DFT results

Crystal & Symmetry & Case & Functional & Remark & Result & lab value \\
\hline
AlN & - & Hf migration by the interstitial mechanism, wurtzite, charge +2 & r2SCAN & this method missed its lab check & migration barrier in the (0 0 1) plane 2.44 eV & - \\
BaSrCuGa & R3m, rhombohedral & - & r2SCAN+rVV10 & - & unscreened free-carrier plasma energy ħω_p 2.56 eV; lowest bare plasma energy over all polarisations 1.88 eV; lowest-energy plasmon 9.10 eV; plasmonic quality factor −ε_1/ε_2 at 633 nm 0.97; α_s (opaque sample) 37 %; visible light transmission (VLT) through a 10 nm film 49 % & - \\
MgGe0.625Si0.375As2 & I-42d, tetragonal & statistically disordered mixed crystal & r2SCAN & - & mean atomic volume 24.2 Å3/atom & - \\
CrTi2S4 & C2/m & - & r2SCAN with spin–orbit coupling & - & Ti orbital magnetic moment (spin quantization axis along b) -0.008 Bohr magnetons; orbital magnetic moment of titanium with spins along [−0.12 0 1] -0.007 Bohr magnetons & - \\
Ta3MnAl2C & Fd-3m, cubic & - & r2SCAN & - & enthalpy of formation -0.55 eV atom⁻¹ & - \\
Ca2LaGe4 & Immm & - & r2SCAN & - & volume-normalized absorption cross section of a small nanosphere in water (400–700 nm) 12 μm²/μm³; volume-normalized absorption cross section of a small nanosphere in water (700–1350 nm) 9.5 μm²/μm³ & - \\
Cs3TlCu2Br8 & P-3m1, trigonal & - & r2SCAN+rVV10 & - & valence-band separation E_v1 − E_v2 0.00 eV & - \\
Mg6SnO8 & Fm-3m & - & PBEsol+D3(BJ) & - & static dielectric constant ε_0 9.3 & - \\
NiPdPtAu & P4mm, tetragonal & - & r2SCAN & - & enthalpy of formation -0.05 eV atom⁻¹ & - \\
C15H14O3 & Pc, monoclinic & - & r2SCAN+rVV10 & - & electron effective mass m_n* (density of states) 20 m₀; effective density of states at the conduction band edge at 300 K 2.2e+21 per cm³; energy separation to the next conduction band 0.00 eV; hole eff. mass 13 m₀; valence-band density-of-states effective mass 7.9 m₀; effective valence band density of states (300 K) 5.6e+20 per cm³ & - \\
Sc2Co2In & P4/mbm, tetragonal & double counting: fixed, bands: r2scan, kelvin: 600 & r2SCAN+DMFT at 600 K with a fixed double counting, paramagnetic & - & energy gap from paramagnetic DMFT 0.0 eV & - \\
ZrW2O8 & C2/m & at 300 K & r2SCAN+rVV10 & - & frequency at 50% cumulative lattice thermal conductivity for 100 nm grains 55 cm⁻¹; frequency at 90% cumulative lattice thermal conductivity for 100 nm grains 217 cm⁻¹ & - \\
PrZn2Al2 & I4/mmm, tetragonal & - & r2SCAN & - & a-axis plasma energy 5.3 eV; c-axis plasma frequency 3.8 eV & - \\
ZrMn6Ge6 & P6/mmm, hexagonal & - & r2SCAN & - & site magnetic moment (max.) 2.45 Bohr magnetons; magnetization 0.00 T; magnitude of the spin polarisation P at the Fermi energy 0.00 %; min(E_non-FM) − E_FM -11 meV per magnetic atom & ordered moment = 2.15 μB (for Mn, 2 K, neutron powder diffraction) \\
Ba2Pd4Sn3As & P-4m2 & - & r2SCAN & - & 5p-projected electron count per Ba site in the occupied bands 6.0; centre of gravity of the occupied Ba 5p states with respect to the Fermi energy -13.47 eV; 4d-projected electron count per Pd site in the occupied bands 9.4; centre of gravity of the occupied Pd 4d states with respect to the Fermi energy -3.14 eV; 5s-projected electron count per Sn site in the occupied bands 1.6; centre of gravity of the occupied Sn 5s states with respect to the Fermi energy -7.38 eV & - \\
Ba3Cr2O8 & R-3m, rhombohedral & - & r2SCAN+D4 & - & a-axis lattice constant 5.725 Å; lattice parameter c 21.338 Å & a = 5.757, c = 21.388 Å (diffraction) \\
La8In2Al & C2/m, monoclinic & - & r2SCAN & - & 5p-projected electron count per In site in the occupied bands 2.2; centre of gravity of the occupied In 5p states with respect to the Fermi energy -1.39 eV; 3p-projected electron count per Al site in the occupied bands 2.0; centre of gravity of the occupied Al 3p states with respect to the Fermi energy -1.41 eV & - \\
ordered Sr0.5Ca0.5O2 & C2/m, monoclinic & holes in the valence band & HSE06 with spin–orbit coupling & - & thermoelectric power at 900 K and a carrier density of 1e+18 cm⁻³ 833 μV/K; thermoelectric power at 900 K and a carrier density of 1e+19 cm⁻³ 635 μV/K; thermoelectric power at 900 K and a carrier density of 1e+20 cm⁻³ 436 μV/K; thermoelectric power at 900 K and a carrier density of 1e+21 cm⁻³ 240 μV/K & - \\
pyrite-type OsS2 & Pa-3 & - & HSE06 & - & mean atomic volume 14.7 Å3/atom & volume = 14.79 Å³/atom (diffraction) \\
Sc3Pd4Al2 & P-3m1, trigonal & - & r2SCAN & - & partial DOS of Sc 3d states at E_F per eV and Sc atom 0.79; partial DOS of Pd 4d states at E_F per eV and Pd atom 0.27; partial DOS of Al 3p states at E_F per eV and Al atom 0.59 & - \\
HfS3 & P2_1/m, monoclinic & - & r2SCAN+rVV10 & - & enthalpy of formation -1.39 eV atom⁻¹ & - \\
Zr5Pb3As & P6_3/mcm, hexagonal & Sb incorporated on the As sublattice, site fraction 1/4 & r2SCAN & - & a-axis lattice constant 8.791 Å; lattice parameter c 6.043 Å; ⟨d_NN⟩ (dopant site, 8-fold coordination) 2.883 Å; per-atom volume change ΔV/V_0 0.935 % & - \\
LiCu2Ge & Fm-3m, cubic & - & r2SCAN & - & unscreened free-carrier plasma energy ħω_p 7.70 eV; lowest-energy plasmon 2.12 eV; photon-energy span of the clear window above the plasmon 0.09 eV; plasmonic quality factor −ε_1/ε_2 at 633 nm 3.3; α_s (opaque sample) 29 %; visible light transmission (VLT) through a 10 nm film 76 % & - \\
Fm-3m Pt(100) on P42/mnm ZnF2(101), fit 4 & - & - & r2SCAN+rVV10 with HSE06 band edges & this method failed a lab check: a barrier's change between two metals on one substrate & n-SBH 2.46 eV; p-SBH 3.70 eV & - \\
MgAg4Al & Amm2 & - & r2SCAN & - & partial DOS of Ag 4d states at E_F per eV and Ag atom 0.045; partial DOS of Al 3p states at E_F per eV and Al atom 0.59 & - \\
3C-SiC & F-43m, cubic & - & OFR2 & - & incompressibility 216 GPa & bulk modulus = 220 GPa (β) \\
Ca2ScZrAs4 & P2/m & - & r2SCAN & - & second-order elastic constant C44 53.8 GPa; second-order elastic constant C55 52.7 GPa; second-order elastic constant C66 40.7 GPa; second-order elastic constant C15 -20.5 GPa; second-order elastic constant C25 20.9 GPa; second-order elastic constant C35 -0.5 GPa & - \\
C10H14N8O4S2 & P2_1/c, monoclinic & H vacancy, 4e site (0.43, 0.11, 0.42) & r2SCAN+rVV10 with HSE06 band edges & - & ZPL (h⁺ capture at q = -1) 2.73 eV; E_rel (h⁺ capture at q = -1) 0.52 eV; mean phonon energy ħω for hole capture at q = -1 139 meV; classical barrier ΔE_b for non-radiative hole capture in the -1 charge state 2.37 eV; E_em (radiative h⁺ capture, initial charge -1) 2.21 eV; full width at half maximum of the emission band at 300 K for hole capture at charge -1 0.64 eV & - \\
ZnNiP4O12 & C2/c, monoclinic & - & HSE06 & - & high-frequency dielectric constant 2.67; refractive index (RI) 1.63; birefringence 0.018; sub-gap reflectivity R 0.058; electronic polarizability 17.9 Å³ per formula unit & - \\
TeSe3O & P1 & -1% biaxial strain in the (010) plane & PBEsol & - & energy relative to the unstrained structure 0.506 meV per atom; mean in-plane stress (negative in compression) -0.356 GPa & - \\
Y4PS3 & Cmmm, orthorhombic & - & r2SCAN & metallic, and in good metals electrons carry most of the heat & K/G 1.66; longitudinal sound velocity 6.05 km s⁻¹; transverse sound velocity 3.50 km s⁻¹; Debye velocity 3.88 km s⁻¹; Debye characteristic temperature 415 K; lower limit of lattice thermal conductivity 0.94 W m⁻¹ K⁻¹ & - \\
alpha-FeP4 & P2_1/c, monoclinic & P vacancy, lattice site 4e (0.35, 0.11, 0.15), growth environment where the defect forms most readily & r2SCAN with HSE06 band edges & further charges may be stable & formation energy for E_F in the middle of the band gap 2.82 eV & - \\